Calculations on KTlF₂ (space group P2₁/c) with r2SCAN+rVV10 yield a ρ_calc of 5.95 g/cm³, an energy relative to the most stable decomposition products of 30 meV/atom and a cohesive energy of 3.66 eV/atom.
In experiments on MnGeN2 (Pna21), the density is 5.15 g/cm³ (MgGeN2 type, orthorhombic, hydrostatic displacement in CCl4). With r2SCAN meta-GGA, we obtain for wurtzite-derived MnGeN₂ a ρ_calc of 5.46 g/cm³ and a cohesive energy of 4.57 eV/atom.
Calculations on NaOH·4H₂O (space group Pm) with r2SCAN+rVV10 yield a ρ_calc of 1.56 g/cm³, an energy relative to the most stable decomposition products of 35 meV/atom and a cohesive energy of 3.56 eV/atom.
With r2SCAN meta-GGA, we obtain for Na₁₁Hg₂Cd₂ (space group P-3m1) a solar absorptance αs (flat surface) of 20 %, a plasmonic figure of merit −ε′/ε″ at 555 nm of 2.61, a R(555 nm) of 81 %, a daylight transmittance at a film thickness of 10 nm of 54 %, a ΔR between polarizations at 555 nm of 8 points and a middle principal plasma frequency normalised by the highest of 1.
With r2SCAN+rVV10, we obtain for CsScF₃ (space group P6₃/mmc) a width of the transparency window above the lowest plasmon of 5.95 eV, a spectral bandwidth of optical hyperbolicity of 2.28 eV, a C* of 10, a perceptual lightness L* of 62, a red–green coordinate a* of -2 and a CIELAB b* of 10.
With r2SCAN meta-GGA, we obtain for NaPbNbTcO₆ (space group Cm) a highest magnetic moment on any atom of 1.57 Bohr magnetons, a magnetization of 0.00 T and an energy advantage of parallel spin alignment over the best alternative arrangement of -115 meV per magnetic atom.
With r2SCAN meta-GGA, we obtain for NaTaN₂ (space group R-3m) an electron band mass of 0.61 mₑ.
With r2SCAN+rVV10, we obtain for SrCaO₂ (space group R-3m) a calculated bandgap energy of 3.85 eV.
Calculations on HfIr2B2 (space group Fddd) with r2SCAN meta-GGA yield a G of 77 GPa and a Young's modulus E of 208 GPa.
Calculations on BaMg₂P₂ (space group P-3m1) (+2.4% (10-10) biaxial strain) with DFT (PBE) yield an E_strain of 9.543 meV/atom and an average of the two in-plane principal stresses (tension taken as positive) of 2.434 GPa.
With DFT (PBEsol), we obtain for Zr₃InC (space group Pm-3m) a ρ_calc of 7.17 g/cm³ and a N(EF) of 0.49 per eV per atom.
With DFT (PBE), we obtain for Sr₃Os₂O₉ (space group R-3m) a ρ_calc of 7.23 g/cm³, an energy relative to the most stable decomposition products of -14 meV/atom, a cohesive energy of 5.48 eV/atom and a N(EF) of 0.38 per eV per atom.
Calculations on ZnNiO₂ (space group I4₁/amd) with r2SCAN meta-GGA yield a ρ_calc of 6.92 g/cm³, an energy relative to the most stable decomposition products of 57 meV/atom and a cohesive energy of 4.30 eV/atom.
With DFT (PBEsol), we obtain for Pd (space group Fm-3m) (+0.75% (001) biaxial strain) a basal-plane resistivity scaling figure of merit (ρ0λ) of 4.011 10⁻¹⁶ Ω m², a ρ × λ parallel to the c axis of 4.001 10⁻¹⁶ Ω m², an E_strain of 0.836 meV/atom and an average of the two in-plane principal stresses (tension taken as positive) of 1.117 GPa.
With r2SCAN meta-GGA, we obtain for Ti₄Fe₃Rh (space group Im-3m) a net spin moment of 0.14 μB/atom.
Calculations on SrPbI₄ (space group Pmc2₁) with r2SCAN meta-GGA yield a high-frequency relative permittivity of 5.56.
Calculations on LaNi2Be3 (space group P6/mmm) with r2SCAN meta-GGA yield a highest magnetic moment on any atom of 0.04 Bohr magnetons, a magnetization of 0.03 T, an absolute DOS spin polarization at EF of 1 % and an energy advantage of parallel spin alignment over the best alternative arrangement of 0.0 meV per magnetic atom.
With HSE06 hybrid DFT, we obtain for KNa₂TaS₄ (space group P-42₁c) a calculated Eg^dir of 3.35 eV.
With r2SCAN meta-GGA, we obtain for B2 NiTi an average DOS within approximately ±0.2 eV of the Fermi level of 1.245 states/eV per atom and an average band velocity magnitude at EF of 3.657 10⁵ m/s.
Calculations on Lu(BF₄)F₂ (space group Pnma) with r2SCAN meta-GGA yield a static dielectric constant of 4.6.
Calculations on MgZr₂Tl (space group P4/mmm) with r2SCAN meta-GGA yield a ρ_calc of 7.78 g/cm³, a cohesive energy of 3.92 eV/atom and a N(EF) of 0.83 per eV per atom.
In the lab, Cu (Fm-3m) at ambient pressure shows a volume of 11.58 Å³/atom (diffraction). With DFT (PBE), we obtain for fcc Cu (at 1.5 GPa) a mean atomic volume of 11.8 Å³ per atom.
Calculations on NaInF4 (space group I41/amd) (compare: structure) with RPBE yield a volume calculated with the RPBE functional of 13.32 Å³ per atom and a ΔEf (RPBE) of -2.456 eV/atom.
With PET-MAD-S 1.6 (machine-learned potential), we obtain for HfZr₃O₈ (space group I-42m) (+2.25% equibiaxial strain in (001), other strain components zero) an E_strain of 20.26 meV/atom and an average of the two in-plane principal stresses (tension taken as positive) of 12.25 GPa.